crystal, symmetry, observed, functional, net magnetization [Bohr magnetons per atom]
trigonal EuMg2Sb2, P-3m1, "saturation moment per atom = 1.4 μB (trigonal CaAl2Si2-type, single crystal, in a saturating field, 1.8 K, isothermal magnetization up to 5.5 T)", PBE, 1.40
cubic FeGaRh2, Fm-3m, -, PBE, 1.06
monoclinic NaO4Pd2, Pm, -, PBEsol, 0.00
monoclinic CrH4Li3O, Cm, -, r2SCAN, 0.00
tetragonal Cl6CuNiTl2, P4/mmm, -, r2SCAN+U, 0.00
triclinic MoO8Tl4W, P1, -, r2SCAN+rVV10, 0.00
hexagonal Nb3O6Sr, P6322, -, r2SCAN, 0.00
tetragonal Na2SiTe4Zn, P4/nbm, -, HSEsol, 0.00
triclinic AlFeO5Sr2, P1, -, r2SCAN+U, 0.00
Pb2OF2, P42/nmc, -, PBE, 0.00
CdB7N7, P-6, -, r2SCAN+D4, 0.00
tetragonal LiMgTe2Tl, I-4m2, -, HSEsol, 0.00